Q: What does r2SCAN+rVV10 give for FeC$_3$O$_3$S (P-1, No. 2)?
A: The energy above hull is 300 meV/atom, the cohesive energy is 5.62 eV/atom and the density is 2.24 g/cm³.

Q: What does PET-OMat-S (machine-learned potential) give for LaPt2GeSb (P4/nmm) (remark: without LO-TO splitting)?
A: The top optical phonon is 216 cm-1.

Task: estimate the r²SCAN result for AgSbF$_4$ (P4/mmm, No. 123).
Answer: lowest optical phonon at the zone centre (negative if imaginary) -202.9 cm⁻¹, mean electronic relative permittivity 3.395, long-wavelength refractive index (mean over directions) 1.843 and birefringence (extraordinary less ordinary index) -0.077

Task: estimate the r²SCAN result for the mu-Nb$_7$Co$_6$(10-11) surface (terminated by Nb over 2 Co).
Answer: work function 4.1 eV

Q: What does r2SCAN with HSE06 band edges give for a copper antisite on the calcium site (Cu$_{\mathrm{Ca}}$) in CaCu$_2$S$_2$ (P-3m1, No. 164) (under the most favorable growth conditions for the defect)?
A: The formation energy with Fermi level at valence band top (charge 0) is 1.12 eV, the formation energy with Fermi level at valence band top (charge -1) is 1.18 eV, the formation energy with Fermi level at valence band top (charge -2) is 4.49 eV and the formation energy with Fermi level at valence band top (charge -3) is 6.83 eV.

Q: What does r²SCAN give for Ho$_2$SiO$_4$Se (Pbcm, No. 57)?
A: The shear modulus is 70.3 GPa, the Young's modulus is 177 GPa, the Poisson ratio is 0.26, the density is 7.54 g/cm³, the hydrostatic bulk modulus is 123 GPa and the universal anisotropy index is 0.11.
When Ho2SiO4Se (phase not stated) is measured, the density is 7.399 g/cm³ (X-ray density).

Task: estimate the r2SCAN+rVV10 result for IrBr$_3$ (C2/m, No. 12).
Answer: mean phonon frequency (Ir) 150 cm-1 and mean phonon frequency (Br) 148 cm-1

Q: What does r²SCAN give for MgCo$_2$Ga (P4/mmm, No. 123) (remark: With all its spins parallel, the crystal lies 54 meV per spin above this order in r2SCAN, which is far less than in the model. So its spins don't follow the model, and none of these values can be relied on)?
A: The mean spins with what they induce (Co) is 1.12 μB.

Q: What does r²SCAN give for ScSe$_3$ (Cmcm, No. 63)?
A: The volume is 22 Å³/atom.

Q: What does r²SCAN give for Nb$_2$CoAs (P2$_1$/m, No. 11)?
A: The log moment slope with log volume is 3.64 and the hydrostatic bulk modulus is 189 GPa.

Task: estimate the GGA-PBEsol result for Sc7Ga2Te2 (Imm2).
Answer: density 4.87 g/cm³, energy above competing phases 22 meV/atom and states at Fermi level 0.92 per eV per atom

Task: estimate the r2SCAN, quasi-harmonic to first order result for wolframite InNbO$_4$.
Answer: mean linear thermal expansion at 300 K by r2SCAN 4.5 10⁻⁶/K, mean linear thermal expansion from 300 to 1000 K by r2SCAN 5.7 10⁻⁶/K, mean Grüneisen parameter at 300 K by r2SCAN 0.92 and thermal pressure coefficient at 300 K by r2SCAN 2.39 MPa/K

Task: estimate the r2SCAN with spin–orbit coupling result for holes in NbSb$_2$ (C2/m, No. 12) (remark: The undoped crystal's own electrons and holes change the coefficient by 10 μV/K or more up to 10²⁰ per cm³ at 300 K, up to 10²¹ at 600 K and up to 10²¹ at 900 K, and the second set's often at heavier doping and lower temperature too. Those values, of which some even have their sign reversed, hang on the overlap, and on giving electrons and holes the same relaxation time. HSE06 gives these bands no gap).
Answer: highest power factor over relaxation time (300 K) 3.7 ×10¹⁰ W/(m K² s), highest power factor over relaxation time (600 K) 11 ×10¹⁰ W/(m K² s) and highest power factor over relaxation time (900 K) 15 ×10¹⁰ W/(m K² s)

Q: What does r2SCAN shifted to the HSE06 gap give for LaRh(BO$_3$)$_2$ (R-3, No. 148)?
A: The refractive index at long wavelengths is 1.97, the electronic permittivity is 3.90, the refractive index at 589 nm is 2.02, the birefringence at long wavelengths is 0.117, the birefringence at 589 nm is 0.135 and the Abbe number is 29.

Task: estimate the r²SCAN result for LaCr$_4$Se$_8$ (R-3m, No. 166) (evaluated at temperature T = 600 K).
Answer: median free path (heat carriers) 14 nm, median speed (heat carriers) 1.9 km/s and median lifetime (heat carriers) 7.6 ps

Task: estimate the r2SCAN+rVV10 shifted to the HSE06 gap result for LiAgBr$_4$ (C2/c, No. 15).
Answer: refractive index at long wavelengths 2.83, electronic permittivity 8.01, refractive index at 589 nm 2.16, birefringence at long wavelengths 1.436, birefringence at 589 nm 1.406 and onset of direct absorption at 1 per μm 1.37 eV

Q: What does r²SCAN give for the (011) surface of CaSn2O4 (Imma) (ending in half a plane of Ca over Sn)?
A: The tensile surface stress averaged over directions is 1.3 N/m.

Task: estimate the r²SCAN result for Pd$_5$Ag$_2$Au$_2$Sn$_3$ (Imm2, No. 44).
Answer: density of states within about 0.4 eV of the Fermi level 0.361 states/eV per atom

Q: What does HSE06 with spin–orbit coupling give for AuBa2N (R-3m, No. 166)?
A: The undoped Seebeck coefficient with scattering by density of states (600 K) is -748 μV/K and the undoped Seebeck coefficient with scattering by density of states (900 K) is -515 μV/K.

Q: What does r2SCAN+rVV10 give for C12H32N2O20P4Sn6 (P-1)?
A: The hole mass (at 4° from a) is 3.3 m_e and the hole mass (at 15° from [01−1]) is 20 m_e.

Q: What does r2SCAN+rVV10 give for C7H8ClCuN3O2 (P-1)?
A: The bulk over shear modulus is 2.41, the longitudinal sound speed is 3.92 km/s, the transverse sound speed is 2.03 km/s, the mean sound speed is 2.27 km/s, the Debye temperature is 318 K and the minimum lattice thermal conductivity is 0.98 W/(m K).

Task: estimate the HSE result for O vacancy in amorphous Zr2Al2O7 (remark: this method missed its lab check; a learned potential made the glass).
Answer: standard deviation over sites of the vertical level above valence band (charge +1 to +2) 0.45 eV, standard deviation over sites of the vertical level above valence band (charge +1 to 0) 0.10 eV, standard deviation over sites of the vertical level above valence band (charge 0 to +1) 0.66 eV, standard deviation over sites of the vertical level above valence band (charge -1 to 0) 0.26 eV and standard deviation over sites of the vertical level above valence band (charge -2 to -1) 0.18 eV

Task: estimate the r2SCAN with HSE06 band edges result for a native sulfur interstitial (S$_{\mathrm{i}}$) in 6H-ZnS.
Answer: zero phonon line (hole capture at charge -2) 2.69 eV and mean phonon energy (hole capture at charge -2) 27 meV

Q: What does r²SCAN give for Cu$_4$GaGe (Cmcm, No. 63)?
A: The unscreened plasma energy of free electrons is 6.98 eV, the least unscreened plasma energy over polarisations is 5.88 eV, the lowest plasmon is 16.01 eV, the plasmonic quality −ε1/ε2 at 633 nm is 1.0, the sunlight absorbed by an opaque piece is 23 % and the daylight through a 10 nm film is 27 %.

Q: What does r2SCAN with HSE06 band edges give for a hydrogen interstitial defect (H$_{\mathrm{i}}$) in AgCu$_3$O$_2$ (R-3m, No. 166)?
A: The transition level above valence band (+1/0) is 1.39 eV, the transition level below conduction band (+1/0) is 0.56 eV, the transition level above valence band (0/-1) is 1.61 eV and the transition level below conduction band (0/-1) is 0.34 eV.

Task: estimate the r²SCAN result for chalcopyrite BeSnAs$_2$.
Answer: electronic permittivity by r2SCAN 11.47

Q: What does GGA-PBEsol give for CsPbBr3 (R-3c)?
A: The volume is 39 Å³/atom.
Experiment gives CsPbBr3 (Pnma) a volume of 39.83 Å³/atom (diffraction).

Task: estimate the r2SCAN+U result for the KMnF$_4$·H$_2$O(10-1) surface (C2/c, No. 15) (terminated by H over HO, from the bulk band edges).
Answer: surface ionization energy 6.3 eV

Task: estimate the HSE06+BSE result for NiCdF$_6$ (R-3, No. 148) (+1% uniaxial deformation along [0001]).
Answer: energy of the lowest bright exciton 2.977 eV

Q: What does r2SCAN+rVV10 shifted to the HSE06 gap give for C$_{14}$H$_{10}$ClN$_3$Pt (C2/c, No. 15)?
A: The calculated onset above band gap is 0.03 eV, the onset of direct absorption at 10 per μm is 2.69 eV, the direct absorption at 589 nm is 0.00 per μm and the efficiency of an ideal solar cell 0.5 μm thick by direct absorption is 8.3 %.

Q: What does BLYP give for Ba$_3$GeO$_5$ (P-43m, No. 215)?
A: The bulk modulus is 65 GPa.

Task: estimate the r²SCAN result for LaMgB$_5$O$_{10}$ (P2$_1$/c, No. 14).
Answer: gap slope with pressure 54.8 meV/GPa, calculated gap slope with log volume -8.36 eV, calculated least direct gap slope with log volume -8.44 eV and hydrostatic bulk modulus 152 GPa